Calculated properties

When a Te antisite on the Cd site in Cd4Te3Se (space group R3m, #160) (site 3a at 0 0 0.74) is calculated with r2SCAN+rVV10 with HSE06 band edges, the double donor level (2+/+) above E_v is 0.07 eV, the double donor level (2+/+) below E_c is 1.12 eV, the donor level (+/0) above E_v is 0.36 eV, the donor level (+/0) below E_c is 0.83 eV, the acceptor level (0/-) above E_v is 0.99 eV and the acceptor level (0/-) below E_c is 0.20 eV.
When BaCaTi2O6 (space group Amm2, #38) is calculated with HSE06 with spin-orbit coupling where it matters, at 300 K, the m*_DOS,h (HSE06) is 3.10 m_0.
We ran r²SCAN on Ba2MgSn7 (space group P-4m2) and found that its Ba 5p orbital occupancy per atom is 6.0, its occupied Ba 5p band centre relative to E_F is -14.77 eV, its Sn 5s orbital occupancy per atom is 1.6, its occupied Sn 5s band centre relative to E_F is -7.23 eV, its Sn 5p orbital occupancy per atom is 2.9 and its occupied Sn 5p band centre relative to E_F is -3.02 eV.
We ran r²SCAN on ν-DyBO3 (space group P-1, #2) and found that its E_f is -3.38 eV/atom.
We ran r2SCAN+rVV10 on the (11-20) surface of CrMoCN (space group P3m1) (5.6 Å film) and found that its work function Φ is 4.20 eV.
We ran r²SCAN on Li2ZrF6 (space group C2/c) and found that its incompressibility is 76 GPa.
When Sr2CeNb2N6 (space group I4/mmm, #139) is calculated with r²SCAN, the calculated lowest direct bandgap is 1.20 eV and the calculated SOC-corrected band gap is 0.96 eV.
We ran r²SCAN on Ca on Al's site next to Ca on Al's site in wurtzite AlN (space group P63mc) and found that its double donor level (2+/+) above E_v is -0.35 eV, its donor level (+/0) above E_v is 0.09 eV, its acceptor level (0/-) above E_v is 0.60 eV and its double acceptor level (-/2-) above E_v is 1.37 eV.
We ran r²SCAN on MnNb4S8 (space group P6_3/mmc, #194) and found that its net magnetization is 0.29 μ_B/atom. In experiments on it, the saturation moment per atom is 0.3231 μB (2H-NbS2 intercalate with 2a x 2a Mn superstructure, single crystal, 2 K, SQUID-VSM magnetometry).
When TiMn2Fe5 (space group I4/mmm, #139) (at 10 GPa) is calculated with r²SCAN (remark: doubtful), the net magnetization is 0.69 μ_B/atom.
We ran r2SCAN+U on Sr3TiMoO7 (space group Imm2, #44) and found that its mean atomic volume is 13.3 Å3/atom.
When TiGaO3 (space group R-3, #148) is calculated with MACE-MPA-0 (machine-learned potential), the minimum optical phonon frequency ω_min at the Γ point (imaginary modes negative) is 150.4 cm-1.